GeSi2C2Sn in P3m1, Ga substituting for Ge, 11.1% Ga
functional: GGA-PBE
lattice constant a: 3.519 Å
lattice constant c: 8.840 Å
mean distance from the doped site to its 3 nearest neighbours: 2.304 Å
change in volume per atom: -0.018 %

KCuTe in P6_3/mmc, #194, gap: own, wavelength: 589, thickness: 500
functional: r²SCAN+rVV10
birefringence at 589 nm: 0.595

ZrCoGe2 in Immm, #71
functional: a learned potential, which relaxed it where DFT didn't
volume, as a learned potential alone relaxes it: 15.73 Å³ per atom
formation energy, as a learned potential alone relaxes it: -0.556 eV per atom
energy above rivals, as a learned potential alone relaxes it: 65 meV per atom

NaAgO2 in C2/m, #12
functional: HSE
theoretical least direct gap: 2.67 eV

TcSI in I-4m2, #119
functional: r²SCAN+rVV10
volume: 23.3 Å³/atom

TaBeB4 in P6/mmm, #191
functional: GGA-PBE
theoretical band gap: 0.00 eV

Ti2Ta3Ru5 in R-3m
functional: GGA-PBE
bulk modulus: 238 GPa

MgBe2H6 in I-42d, #122
functional: r²SCAN
density: 0.86 g/cm³
energy above competing phases: 47 meV/atom
cohesive energy: 2.69 eV/atom

Ag3LuTe3 in R-3c, #167
functional: r²SCAN+rVV10
net moment: 0.00 μB/atom

Li2AgSb in F-43m, #216
functional: an optimally tuned hybrid with spin-orbit coupling
theoretical band gap: 0.63 eV

Li2MoOsAl4 in P4/mmm, #123
functional: r²SCAN
highest vibration at Γ, without the longitudinal shift: 470 cm⁻¹
lowest optical vibration: 149 cm⁻¹
root-mean-square frequency of the vibrations: 301 cm⁻¹

Rb2PtC2 in P-3m1, #164, in the Cs2PtC2 lattice
functional: HSE
theoretical smallest direct gap: 1.587 eV

SnO2 in P63/mmc
functional: HSE06@PBE
theoretical band gap: 3.52 eV
lab value: SnO2 (P42/mnm): band gap = 3.6 eV (n-type)

Nd3GaO6 in Cmc2_1, #36
functional: r²SCAN
density: 6.65 g/cm³
energy above competing phases: -21 meV/atom

rock-salt CaSe in Fm-3m, #225
functional: GGA-PBEsol
Poisson's ratio (Hill average): 0.227
longitudinal speed of sound in a polycrystal: 5.020 km/s
transverse speed of sound in a polycrystal: 2.983 km/s
elastic Debye temperature: 335.2 K

Ni3SnIn2 in P-6m2
functional: GGA-PBEsol
energy of formation: -0.26 eV/atom

L10 NiPd in P4/mmm, double counting: fixed, kelvin: 600
functional: PBEsol+DMFT at 600 K with a fixed double counting, paramagnetic
paramagnet's gap by DMFT: 0.0 eV
mass enhancement by DMFT: 2.2
electronic heat capacity coefficient γ by DMFT, per formula unit: 30.7 mJ/(mol K²)
paramagnet's largest lasting local moment along one axis by DMFT: 0.5 μB
largest instantaneous local moment along one axis by DMFT: 1.07 μB

cotunnite-type BaH2
functional: HSE
theoretical band gap: 3.83 eV

ZrMoP in P-62m, #189
functional: GGA-PBE
volume: 16.0 Å³/atom

hexagonal diamond Si in P6_3/mmc, #194, uniaxial strain ε = +1.5% along [11-20]
functional: modified Tersoff (force field)
volume: 20.2 Å³/atom
lab value: unstrained Si (Fd-3m): volume = 20.02 Å³/atom (diffraction)

HfZr2CN2 in P-3m1, #164
functional: GGA-PBEsol
elastic constant C33: 445.7 GPa
elastic constant C44: 196.7 GPa
Drude plasma energy (mean over directions): 6.891 eV
Drude plasma energy (in the basal plane): 7.137 eV
Drude plasma energy (along c): 6.369 eV
resistivity times mean free path, ρλ (mean over directions): 9.083 10⁻¹⁶ Ω m²

CaV2O6 in C2/m, #12
functional: r²SCAN+rVV10
remark: without LO-TO splitting
top optical phonon: 994 cm-1
lab value: highest zone-centre phonon = 958 cm⁻¹ (powder, Raman spectroscopy)

Hf3TiSSe7 in Cm, #8, sheet, 1L nanosheet
functional: PBE+D3(BJ)
remark: doubtful
cleavage energy: 0.47 J/m2

NbFeAs in F-43m, #216, temperature: 300
functional: Boltzmann equation in PET-OMat, on a structure that the potential relaxed and DFT didn't
share of the lattice thermal conductivity that is tunnelling between modes at 300 K by the Boltzmann equation in a learned potential: 0.0 %
share of the heat-carrying phonons' scattering that is by four-phonon collisions at 300 K by the Boltzmann equation in a learned potential: 5 %
free path beyond which half of the heat is carried at 300 K by the Boltzmann equation in a learned potential: 45.6 nm

NaBaCoH6 in P6_3mc, #186
functional: r²SCAN
static permittivity: 10.5

Sr3MgCoO6 in R-3c, u: 6.0, double counting: following, kelvin: 600
functional: PBEsol+DMFT at 600 K with U = 6 eV
magnetic ions' share of the states at the poorer edge of the gap by DMFT, taken as 0 if there is no gap or a wide band sets it: 77 %

CsBa4Pt5 in Cmcm, #63
functional: GGA-PBE
volume: 32.2 Å³/atom

Na2Tl3Te3 in I-42m, #121
functional: r²SCAN
volume: 31.7 Å³/atom

CaYAu2 in Fm-3m, #225
functional: r²SCAN
share of sunlight that a flat surface absorbs: 33 %
plasmonic quality −ε1/ε2 at 633 nm: 1.08
reflectance at 633 nm: 60 %
transmittance of daylight through a film 10 nm thick: 60 %
contrast of the reflectance between polarisations at 633 nm: 0 points
ratio of the second-greatest to the greatest of the three principal plasma energies: 1

double perovskite Cs2NaYBr6
functional: HSE
theoretical least direct gap: 5.45 eV

HoCu3Br6 in R3, #146
functional: r²SCAN
energy of formation: -1.04 eV/atom

La5RhCuAl in Amm2
functional: GGA-PBE
volume: 28.0 Å³/atom